α-zinc diphosphide, O replacing P, site multiplicity 8, Wyckoff letter b, coordinates 0.01, 0.02, 0.37 by r2SCAN with HSE06 band edges => ε(0/+1) − Ev 0.99 eV, Ec − ε(0/+1) 1.16 eV, ε(-1/0) − Ev 1.31 eV, Ec − ε(-1/0) 0.83 eV
InPdMg2 (P4/mmm, no. 123) by r²SCAN => median phonon energy weighted by contribution to the resistivity at 77 K 9.7 meV
Ca2AsBr (C2/c, no. 15) by r2SCAN+rVV10 => electron effective mass along b 0.44 mₑ, me* (12° from [001]) 0.45 mₑ, effective mass of electrons at an angle of 12° to the normal of the (100) plane 0.47 mₑ
YScCmSbO7 (Imma, no. 74) by r²SCAN => nearest-neighbour bond length d(Sb–O) 1.97 Å, nearest-neighbour bond length d(Sc–O) 2.09 Å, nearest-neighbour bond length d(Y–O) 2.19 Å, Cm–O nearest-neighbor distance 2.34 Å
C23H14Br2O (P-1, no. 2) by r2SCAN+rVV10 => EFG tensor eigenvalue Vzz for O -17.8 ×10²¹ V/m², η of the EFG at O 0.27, size of the O NMR quadrupolar coupling CQ 11.0 MHz, highest-frequency O NQR line 3.26 MHz
Sn2Cu2La3 (Immm, no. 71) by r²SCAN => d ln M/d ln V -1.47, bulk modulus −V(∂P/∂V) 59.6 GPa
Sc4GaC2Pb (P-6m2, no. 187) by PBEsol => single-crystal elastic constant C33 185.8 GPa, single-crystal elastic constant C44 52.92 GPa, νH 0.225, isotropic aggregate VP 5.621 km/s, polycrystalline transverse sound velocity 3.350 km/s, Debye temperature ΘD from the average sound velocity 424.9 K
CaMg2ZnF8 (Cmmm) by r²SCAN => valence-band separation Ev1 − Ev2 0.00 eV
Sc2N (P-3m1, no. 164), lattice parameters set to Sc2O values by r²SCAN => lowest q = 0 optical phonon frequency ν_opt (minus sign if imaginary) 215.9 cm-1
AlIn3P4 (I-42m, no. 121) by B3LYP => calculated band gap 2.38 eV [observed: AlIn3P4 (alloy, P63mc): band gap = 2.05 eV (nanostructure, 300 K, cathodoluminescence)]
BaKSeBr (P4/mmm, no. 123) by r2SCAN+rVV10 => average electron effective mass 0.47 mₑ
IrTiZr (Pnma, no. 62) by r²SCAN => wavelength of the reflectance dip 450 nm, reflectivity at the bottom of the spectral dip 45 %
Nd2TeS2 (P-3m1, no. 164) by r2SCAN+rVV10 => u_rms of Nd along c at 298 K 0.095 Å, Nd RMS displacement ⊥ c at 298 K 0.097 Å, u_rms of Te along c at 298 K 0.089 Å, Te RMS displacement ⊥ c at 298 K 0.102 Å, u_rms of S along c at 298 K 0.096 Å, S RMS displacement ⊥ c at 298 K 0.099 Å
Ag5MgCa12 (Immm, no. 71) by r²SCAN => per-atom electron population of the occupied Ag(4d) states 9.9, occupied Ag 4d band center relative to the Fermi level -5.09 eV
RuP3 (P-1, no. 2), T = 600 K by r²SCAN => phonon frequency below which 50% of the heat is carried for a grain size of 100 nm 120 cm-1, phonon frequency below which 90% of the heat is carried for a grain size of 100 nm 228 cm-1
Cu2AgCsI4 (I222, no. 23) by r2SCAN+rVV10 => calculated minimum direct band gap 2.92 eV, bandgap calculated with spin–orbit coupling (SOC) 2.57 eV